AuPbBr3 [P21/c, no. 14]
functional: r²SCAN+rVV10
ρ: 7.12 g/cm3
energy relative to the most stable decomposition products: 44 meV/atom
cohesion energy: 2.91 eV per atom

L12 Ru3Nb
functional: r²SCAN
ρ: 11.33 g/cm3
cohesion energy: 6.48 eV per atom
density of states at the Fermi energy: 1.03 per eV per atom

ZrFeSb [Pnma], transition: Néel
functional: PBE force theorem, Monte Carlo
AFM transition temperature T_N from force-theorem Jij: 355 K

YPt2B [P6222], no spin
functional: PBE
average volume per atom: 16.5 Å³ per atom

AlThGeSi [P-3m1, no. 164]
functional: r²SCAN
net magnetization: 0.00 μ_B/atom

InNi2Sc [Fm-3m, no. 225]
functional: r²SCAN
bulk modulus: 133 GPa

AlBaSi [P-6m2, no. 187]
functional: r²SCAN+rVV10
net magnetization: 0.00 μ_B/atom

ThSbTe [P4/nmm, no. 129]
functional: PBE
ΔEf: -1.04 eV per atom

ThPbTe [I4/mmm, no. 139]
functional: r²SCAN
ρ(300 K) for 8 nm × 8 nm wire from r2SCAN: 31.5 μΩ·cm

Pb2TeSe [P4/mmm, no. 123]
functional: PBE
remark: doubtful: the cell and its end members may not have kept one structure
excess enthalpy over a mechanical mixture of Fm-3m PbSe and Fm-3m PbTe: 30.98 meV/atom

wurtzite ZnS, (0001) biaxial strain, ε = +0.8%
functional: PBEsol
remark: without LO-TO splitting
highest phonon wavenumber at q = 0 (without LO–TO splitting): 336 cm^-1
measured: unstrained ZnS (F-43m): highest zone-centre phonon 278 cm⁻¹ (at 16 K, by Raman scattering)

LuAsOBr [P-3m1, no. 164]
functional: r²SCAN with spin-orbit coupling
r2SCAN spin splitting at the valence band maximum: 0.000 meV
Rashba parameter at the VBM (r2SCAN): 0.00 eV Å
r2SCAN spin splitting at the conduction band minimum: 0.000 meV
CBM Rashba splitting parameter calculated with r²SCAN: 0.00 eV Å
valley splitting at the valence band maximum (r2SCAN): 0.000 meV

Sn4Ge7Si [P3m1, no. 156]
functional: PET-OMAD-S (machine-learned potential)
shear modulus (VRH average): 27.40 GPa
isotropic Young's modulus in the Voigt–Reuss–Hill (VRH) scheme: 70.22 GPa
stiffness matrix element C11: 91.86 GPa
stiffness matrix element C12: 37.27 GPa
stiffness matrix element C13: 28.44 GPa
stiffness matrix element C33: 110.4 GPa

vacancy-ordered double perovskite Cs2TeI6
functional: GLLB-SC
computed Eg: 2.11 eV
measured: band gap 1.5 eV (indirect)

LuLaS3 [Cmcm, no. 63], temperature: 300
functional: Boltzmann equation in PET-MAD, on a structure that the potential relaxed and DFT didn't
relative weight of the Wigner coherence term in κ_lat at 300 K (BTE with an ML interatomic potential): 4 %
relative weight of the four-phonon channel in the scattering of phonons that carry heat, from MLIP-based Boltzmann transport at 300 K: 6 %
phonon mean-free-path at a normalised accumulated thermal conductivity of 0.5 at 300 K (Peierls–Boltzmann equation, ML interatomic potential): 26.7 nm

marcasite FeS2 [Pnnm], at 5 GPa
functional: PBEsol
average volume per atom: 12.7 Å³ per atom
measured: FeS2 (Pnnm) at ambient pressure: volume 13.61 Å³/atom (diffraction)

Rb6ZnTe4 [P63mc]
functional: an optimally tuned hybrid (PBE-based)
tuned amount of Fock exchange in the short range: 43.8 %
spatial spread of the Wannier orbital on which the hybrid functional is tuned: 3.22 Å²

perovskite TaSrNO2 [I4/mcm, no. 140], (001) biaxial strain, ε = +2.4%
functional: PBEsol
electron effective mass m*: 0.43 m₀

TaSeS3 [P-1, no. 2]
functional: r²SCAN+rVV10
m*_DOS,e: 1.33 m₀
minimum directional electron effective mass: 0.28 m₀
m*e along the heaviest axis: 4.72 m₀
vertical energy gap from the conduction band edge to the next band up: 0.55 eV
hole density-of-states effective mass: 1.45 m₀
mh* along the lightest direction: 0.37 m₀

CaNbO2N [Pmc21]
functional: the Bethe-Salpeter equation (on r²SCAN's bands)
Bethe-Salpeter binding energy Eb of the first singlet exciton: 0.396 eV
first bright exciton energy above S1: 98 meV
splitting between the lowest singlet and the first non-dark singlet: 0.000 meV
total oscillator strength per unit volume of the lowest-energy bright exciton: 0.27 per nm³
oscillator strength of the first bright exciton along its strongest polarization direction: 0.8 per nm³
E(S1) − E(T1): 50.4 meV

Be2MgN2 [P-3m1, no. 164], pressure: 4.5 GPa
functional: AM05
computed Eg (direct): 5.334 eV

TaEuO3 [Pm-3m, no. 221]
functional: r²SCAN
remark: the magnetic order is undecided
net magnetization: 1.40 μ_B/atom

TaPbO4 [P2/c, no. 13]
functional: r²SCAN+rVV10
ρ: 9.37 g/cm3
energy relative to the most stable decomposition products: 80 meV/atom
cohesion energy: 6.09 eV per atom

Au2SO4 [Fddd, no. 70], 2D sheet, 1L
functional: PBE+D3(BJ)
cleavage energy Ecl: 0.31 J/m2

KSrGaH6 [F-43m]
functional: r²SCAN+rVV10
average volume per atom: 15.5 Å³ per atom

Ca2PCl [R-3m, no. 166]
functional: r²SCAN+rVV10
ρ: 2.43 g/cm3
energy relative to the most stable decomposition products: 17 meV/atom
cohesion energy: 4.28 eV per atom

BaMg2Sb2 [P-3m1], at 1.5 GPa
functional: LAK
electron effective mass m*: 0.36 m₀

cubic InP [F-43m, no. 216], uniaxial ε_[111] = +2%, ε⊥ = 0
functional: PET-OMat-S+D3(BJ) (machine-learned potential)
lowest zone-centre optic mode frequency (negative when imaginary): 286.6 cm^-1

Ag3Bi [Pm-3m]
functional: SevenNet-l3i5 (machine-learned potential)
remark: without LO-TO splitting
highest phonon wavenumber at q = 0 (without LO–TO splitting): 94 cm^-1

Rb2SeI2Cl4 [I4/m, no. 87]
functional: r²SCAN
r2SCAN high-frequency relative permittivity: 4.53

BaGdSb [I4/mmm]
functional: r²SCAN+rVV10
maximum atomic magnetic moment μ_max: 7.57 Bohr magnetons
saturation magnetization: 0.89 T
modulus of the electron spin polarization P(EF): 49 %
ferromagnetic stabilization energy relative to the lowest competing magnetic order: 12 meV per magnetic atom

Nb4CoAl [P4/mcc]
functional: r²SCAN
ρ: 7.67 g/cm3
cohesion energy: 5.81 eV per atom
density of states at the Fermi energy: 0.998 per eV per atom